ordered Ba0.5Sr0.5Ga (Amm2, no. 38) / r²SCAN / enthalpy of formation: -0.5 eV atom⁻¹
CdHg3STe3 (Amm2, no. 38) / PBEsol / G_VRH: 13.42 GPa / polycrystalline Young's modulus (Hill): 36.58 GPa / Poisson's ratio (Voigt–Reuss–Hill average): 0.363 / longitudinal sound speed in the polycrystalline material: 2.923 km s⁻¹ / vt (polycrystal): 1.357 km s⁻¹ / elastic Debye temperature θD: 143.1 K
LiAgPb2I6 (R3) / PBEsol (remark: doubtful) / directionally averaged hole effective mass (harmonic mean): 1.451 mₑ
HfNi2B4 (Immm, no. 71) / r²SCAN / Hf 5d orbital occupancy per atom: 3.1 / Hf 5d-band center vs. EF (occupied states): -4.52 eV / Ni 3d orbital occupancy per atom: 8.7 / Ni 3d-band center vs. EF (occupied states): -2.71 eV / B 2p orbital occupancy per atom: 2.6 / B 2p-band center vs. EF (occupied states): -5.16 eV
LaIrPtGa2 (P4/nmm) / r²SCAN / η of the EFG at La: 0.00
SrPd4Al8 (I4/mmm, no. 139) / r²SCAN / C11: 245 GPa / C12: 57.4 GPa / C13: 57.7 GPa / C33: 237 GPa / C44: 61.9 GPa / C66: 63.2 GPa
MoSe2 (P-6m2) / HSE06 / calculated monolayer bandgap Eg: 1.92 eV
BaPbF6 (R-3, no. 148) / r²SCAN / volume per atom: 15 Å³/atom; vs measured: BaPbF6 (R-3m): volume = 15.08 Å³/atom (diffraction)